First-principles data

1. NpCuSbO (P4/nmm): rMS-RPBEl net magnetization 0.83 μ_B/atom
2. rhombohedral magnesium sulfide (R3m, no. 160): r2SCAN max. EO coefficient rij 0.72 pm/V, largest product of the cubed refractive index and the Pockels coefficient 5.28 pm/V, largest electro-optic n³r normalised to the permittivity along the field 0.83 pm/V
3. La2PtCuAu (P21/m): r2SCAN dNN(Pt–Cu) 2.58 Å, dNN(Cu–Au) 2.74 Å, dNN(La–Pt) 2.97 Å
4. monoclinic Fe3Pd6Au (P2_1/m, no. 11): r2SCAN dNN(Fe–Pd) 2.54 Å, Pd–Pd nearest-neighbor distance 2.68 Å, dNN(Pd–Au) 2.72 Å
5. BaSiF6 (Fm-3m): SevenNet-0 (machine-learned potential) V/N 20.3 Å3/atom; vs observed: BaSiF6 (R-3m): volume 13.08 Å³/atom (diffraction)
6. orthorhombic BaNi(SeO3)2 (Pnma, no. 62): r2SCAN+U formation energy relative to the convex hull 0.0 meV per atom, calculated density 5.05 g/cm^3
7. Ca3AlP3 (Pnma), La on Ca's site, site 4c at 0.07 0.25 0.1, in the growth that favours it most: r2SCAN with HSE06 band edges formation energy E_f of the defect with charge +1 for a Fermi level at the top of the valence band -0.88 eV, formation energy E_f of the defect with charge 0 for a Fermi level at the top of the valence band 0.66 eV
8. tetragonal Y2ScIn2 (P4/mbm, no. 127): r2SCAN zz component of the Y electric-field-gradient tensor in its principal axis system 2.52 ×10²¹ V/m², yttrium electric field gradient (EFG) asymmetry parameter 0.85, zz component of the Sc electric-field-gradient tensor in its principal axis system 3.03 ×10²¹ V/m², scandium electric field gradient (EFG) asymmetry parameter 0.00, Sc quadrupolar coupling magnitude 16.1 MHz, highest-frequency Sc NQR line 3.46 MHz